First-principles data

Task: estimate the PBEsol result for HT-lithium cobalt oxide (LiCoO2).
Answer: entropy at 298.15 K 52.68 J/(mol K)
As measured, it has a standard entropy of 52.44 J/(mol K) (298.15 K, adiabatic calorimetry).

Task: estimate the PBEsol result for delafossite copper gallium oxide (CuGaO2) (R$\bar{3}$m, No. 166).
Answer: entropy at 298.15 K 83.20 J/(mol K)
In experiments on it, the standard entropy is 83.3 J/(mol K) (298 K).

Q: What does PBEsol give for NiAs-type lanthanum monoiodide (LaI)?
A: The entropy at 298.15 K is 89.48 J/(mol K).

Q: What does PET-OMAD-S (machine-learned potential) give for wurtzite InAs (P63mc)?
A: The entropy at 298.15 K is 79.64 J/(mol K).
Experiment gives InAs (F-43m) a standard entropy of 75.7 J/(mol K) (single crystal, 298 K).

Q: What does PET-OMAD-S (machine-learned potential) give for ordered Cd$_{0.5}$Zn$_{0.5}$S$_{0.5}$Se$_{0.5}$ (P3m1, No. 156)?
A: The entropy at 298.15 K is 73.28 J/(mol K).

Task: estimate the PET-OMAD-S (machine-learned potential) result for AlB2-type scandium diboride (ScB2) (P6/mmm, No. 191).
Answer: entropy at 298.15 K 34.98 J/(mol K)

Q: What does PBEsol give for molybdenum diboride (MoB2) (P6$_3$/mmc, No. 194)?
A: The entropy at 298.15 K is 35.49 J/(mol K).

Q: What does PET-OMAD-S (machine-learned potential) give for calcium nitride chloride (Ca2NCl) (R$\bar{3}$m, No. 166)?
A: The entropy at 298.15 K is 102.20 J/(mol K).